First-principles data

- germanium dioxide (GeO$_{2}$) in C2/m, #12: r2SCAN formation energy -1.71 eV per atom; vs experiment: GeO2 (phase not stated): formation enthalpy -128.6 kcal/mol (298 K)
- glassy FeNbCoB (atomic ratio Fe:Nb:Co:B = 68:12:8:12): r2SCAN (remark: a learned potential made the glass; this method failed its lab check) vibrational thermal conductivity at 300 K 0.88 W/(m K)
- Cr$_{2}$PdNa$_{3}$S$_{6}$ in C2/m, #12: r2SCAN theoretical band gap 0.29 eV
- SnAu$_{2}$La$_{2}$Ge in P3m1, #156: r2SCAN mean Bader charge (La) 1.62 e, mean Bader charge (Au) -1.12 e, mean Bader charge (Sn) -0.38 e, mean Bader charge (Ge) -0.62 e
- Pt$_{4}$Fe$_{3}$Ti$_{2}$ in C2/m, #12: r2SCAN + SOC magnetic anisotropy constant 2.68 MJ/m³, magnetic anisotropy energy 0.72 meV per magnetic atom, magnetic anisotropy field 8.7 T, magnetic hardness parameter 2.37, bound on the energy product 119 kJ/m³, spin magnetisation 0.77 T
- Pd$_{3}$BiO$_{6}$ in Cmmm, #65: r2SCAN nearest neighbours (Pd–O) 1.99 Å, nearest neighbours (Bi–O) 2.38 Å
- Pu$_{2}$NiTlS$_{4}$ in Cmcm, #63: r2SCAN mean Bader basin volume (Tl) 29.4 Å³, mean Bader basin volume (Ni) 12.9 Å³, mean Bader basin volume (Pu) 20.3 Å³, mean Bader basin volume (S) 26.4 Å³
- Be1 Hg1 Te2 in Cm, electrons: r2SCAN + SOC (remark: The undoped crystal's own electrons and holes change the coefficient by 10 μV/K or more up to 10¹⁸ per cm³ at 900 K, and the second set's often at heavier doping and lower temperature too. Those values hang on the gap, and on giving electrons and holes the same relaxation time. r2SCAN usually makes a gap too narrow. HSE06 gives these bands a gap of 1.37 eV) Seebeck coefficient at 900 K (doping 1e+18 per cm³) -638 μV/K, Seebeck coefficient at 900 K (doping 1e+19 per cm³) -461 μV/K, Seebeck coefficient at 900 K (doping 1e+20 per cm³) -269 μV/K, Seebeck coefficient at 900 K (doping 1e+21 per cm³) -103 μV/K
- Al$_{2}$Ni$_{4}$Y$_{2}$Ca in C2/m, #12: r2SCAN elastic constant (C11) 118 GPa, elastic constant (C12) 64.3 GPa, elastic constant (C13) 63.2 GPa, elastic constant (C22) 153 GPa, elastic constant (C23) 77.4 GPa, elastic constant (C33) 144 GPa
- BaGaIrO6 in P312: r2SCAN energy above hull 83 meV/atom, cohesive energy 4.83 eV/atom, density 6.17 g/cm³, formation energy with spin-orbit coupling -1.612 eV/atom
- calcium orthovanadate (Ca$_{3}$V$_{2}$O$_{8}$) in P2$_{1}$/c, #14: HSE06 theoretical band gap 5.63 eV; vs experiment: Ca3V2O8 (R3c): optical gap 3.55 eV (powder, UV-vis diffuse reflectance onset)
- Sn$_{4}$Pd$_{2}$Mn in R$\bar{3}$m, #166: r2SCAN theoretical band gap with spin-orbit coupling 0.00 eV
- ZnCd$_{3}$Te$_{4}$ in I$\bar{4}$2m, #121: r2SCAN with independent particles and HSE06's gap, where absorption reaches 1 per μm photon energy at which absorption reaches 1 per μm 1.87 eV
- Cs3Sb2Br6Cl3 in P-3m1: r2SCAN+rVV10 mean Bader basin volume (Cs) 39.2 Å³, mean Bader basin volume (Sb) 19.4 Å³, mean Bader basin volume (Br) 38.7 Å³, mean Bader basin volume (Cl) 32.7 Å³
- FeTaB$_{2}$ in Pnma, #62: r2SCAN electrons per atom (filled shells, Ta 5d) 3.9, band centre from the Fermi level (filled shells, Ta 5d) -3.88 eV, electrons per atom (filled shells, Fe 3d) 6.7, band centre from the Fermi level (filled shells, Fe 3d) -2.92 eV, electrons per atom (filled shells, B 2p) 2.7, band centre from the Fermi level (filled shells, B 2p) -5.16 eV
- dinickel germanide (Ni$_{2}$Ge) in P4/nmm, #129: LAK density of states within about 0.2 eV of the Fermi level 0.254 states/eV per atom
- AuAgBaSiSe$_{4}$ in C2, #5: HSE06 mean distance from Au to its 2 nearest neighbours 2.459 Å, mean distance from Ag to its 2 nearest neighbours 2.566 Å
- 1T-titanium disulfide: HSE06 + SOC undoped Seebeck coefficient (a, 300 K) 436 μV/K, undoped Seebeck coefficient (a, 600 K) 194 μV/K, undoped Seebeck coefficient (a, 900 K) 105 μV/K, undoped Seebeck coefficient (c, 300 K) -551 μV/K, undoped Seebeck coefficient (c, 600 K) 17 μV/K, undoped Seebeck coefficient (c, 900 K) 204 μV/K
- Cu$_{2}$RhTi in P4mm, #99: r2SCAN+rVV10 bulk modulus 183 GPa
- WIn$_{6}$O$_{12}$ in R$\bar{3}$, #148: r2SCAN static dielectric constant 35.8
- Bi2SbS in R-3m: HSE06 volume 28.1 Å³ per atom
- ZnHgBeS$_{3}$ in Imm2, #44: r2SCAN lowest optical phonon at the zone centre (negative if imaginary) 33.19 cm⁻¹, mean lattice thermal conductivity at 300 K 3.000 W/(m K), mean lattice thermal conductivity at 300 K with a single isotope of each element 3.073 W/(m K)
- c-boron nitride, defect pair of Si at the B position and a B vacancy: r2SCAN (remark: v_B(-3) may not be converged) binding energy (positive if they attract) (Si_B(+1) + v_B(-3) → Si_B–v_B(-2)) 2.58 eV
- potassium germanyl phosphate (KGeO(PO$_{4}$)) in Pna2$_{1}$, #33, C at the O position, 4a site at (0.11, 0.81, 0.53): DD-RSH-CAM transition level above valence band (+2/+1) 3.68 eV, transition level below conduction band (+2/+1) 4.58 eV, transition level above valence band (-1/-2) 6.89 eV, transition level below conduction band (-1/-2) 1.37 eV